cubic intermetallic Zr$_4$CoPd$_4$Sn$_4$ (space group P$\bar{4}$3m, #215) by r2SCAN+rVV10 → maximum atomic magnetic moment μ$_{max}$ 1.81 Bohr magnetons, magnetization 0.00 T, magnitude of the spin polarization at the Fermi level 0.00 %, FM stabilisation energy against the most favourable competing order -10 meV per magnetic atom
hexagonal barium iron oxide BaFe$_{12}$O$_{19}$ (space group P6$_3$/mmc, #194) by r2SCAN+U → maximum atomic magnetic moment μ$_{max}$ 3.96 Bohr magnetons, magnetization 0.66 T, FM stabilisation energy against the most favourable competing order -231 meV per magnetic atom; vs observed: ordered moment = 4.27 μB (single crystal, for Fe, 4 K, single-crystal neutron diffraction), saturation magnetisation = 0.48 T (magnetoplumbite, 298 K)
tetragonal cobalt aluminum germanide Co$_5$Al$_4$Ge (space group P4/mmm, #123) by r2SCAN (remark: the magnetic order is undecided) → maximum atomic magnetic moment μ$_{max}$ 0.82 Bohr magnetons, magnetization 0.00 T, magnitude of the spin polarization at the Fermi level 0.00 %
triclinic MnO$_7$RuS (space group P$\bar{1}$, #2) by r2SCAN+U+rVV10 → maximum atomic magnetic moment μ$_{max}$ 4.05 Bohr magnetons, magnetization 0.00 T, FM stabilisation energy against the most favourable competing order -1 meV per magnetic atom
cubic intermetallic Sc$_{12}$Co$_6$In (space group Im$\bar{3}$, #204) by r2SCAN → maximum atomic magnetic moment μ$_{max}$ 0.80 Bohr magnetons, magnetization 0.03 T, magnitude of the spin polarization at the Fermi level 34 %, FM stabilisation energy against the most favourable competing order 12 meV per magnetic atom
monoclinic Ba$_2$Fe$_7$GaMn$_2$O$_{16}$ (space group Pc, #7) by r2SCAN+U → maximum atomic magnetic moment μ$_{max}$ 4.23 Bohr magnetons, magnetization 0.00 T, FM stabilisation energy against the most favourable competing order -288 meV per magnetic atom
Fe₃ErN₄ (space group P2₁, monoclinic) by r2SCAN (remark: 4f moments left out) → maximum atomic magnetic moment μ$_{max}$ 3.30 Bohr magnetons, magnetization 0.00 T
rhombohedral Ba$_4$GeMn$_8$O$_{27}$Sr$_5$ (space group R$\bar{3}$m, #166) by r2SCAN → maximum atomic magnetic moment μ$_{max}$ 2.42 Bohr magnetons, magnetization 0.00 T, FM stabilisation energy against the most favourable competing order -121 meV per magnetic atom
gamma-Ni$_2$O$_4$Si by r2SCAN+U → maximum atomic magnetic moment μ$_{max}$ 1.70 Bohr magnetons, magnetization 0.00 T, FM stabilisation energy against the most favourable competing order -2 meV per magnetic atom; vs observed: Ni2O4Si (Pnma): ordered moment = 2.08 μB (for Ni, the larger of two sites' moments, at 2 K, by neutron diffraction, on a powder)
trigonal intermetallic Sc$_2$Fe$_3$Sn (space group P$\bar{3}$m1, #164) by r2SCAN → maximum atomic magnetic moment μ$_{max}$ 3.03 Bohr magnetons, magnetization 0.80 T, magnitude of the spin polarization at the Fermi level 45 %, FM stabilisation energy against the most favourable competing order 34 meV per magnetic atom
trirutile CrO$_6$Ta$_2$ (space group P4$_2$/mnm, #136) by r2SCAN → maximum atomic magnetic moment μ$_{max}$ 2.47 Bohr magnetons, magnetization 0.00 T, FM stabilisation energy against the most favourable competing order -18 meV per magnetic atom
rhombohedral scandium iridium oxide Sc$_6$IrO$_{12}$ (space group R$\bar{3}$, #148) by r2SCAN → maximum atomic magnetic moment μ$_{max}$ 1.18 Bohr magnetons, magnetization 0.00 T, FM stabilisation energy against the most favourable competing order -4 meV per magnetic atom
orthorhombic potassium nickel cobalt selenide KNiCoSe$_2$ (space group C222, #21) by r2SCAN → maximum atomic magnetic moment μ$_{max}$ 2.12 Bohr magnetons, magnetization 0.00 T, magnitude of the spin polarization at the Fermi level 0.00 %, FM stabilisation energy against the most favourable competing order -19 meV per magnetic atom
monoclinic yttrium chromium arsenide YCr$_2$As$_3$ (space group P2$_1$/m, #11) by r2SCAN+rVV10 → maximum atomic magnetic moment μ$_{max}$ 2.95 Bohr magnetons, magnetization 0.00 T, magnitude of the spin polarization at the Fermi level 11 %, FM stabilisation energy against the most favourable competing order -66 meV per magnetic atom
cubic intermetallic Ti$_6$Fe$_7$Al$_{16}$ (space group Fm$\bar{3}$m, #225) by r2SCAN → maximum atomic magnetic moment μ$_{max}$ 2.12 Bohr magnetons, magnetization 0.09 T, magnitude of the spin polarization at the Fermi level 4 %, FM stabilisation energy against the most favourable competing order -84 meV per magnetic atom
triclinic strontium gold zirconium oxide Sr$_{16}$AuZr$_7$O$_{32}$ (space group P$\bar{1}$, #2) by r2SCAN0 (remark: the magnetic order is undecided) → maximum atomic magnetic moment μ$_{max}$ 0.41 Bohr magnetons, magnetization 0.01 T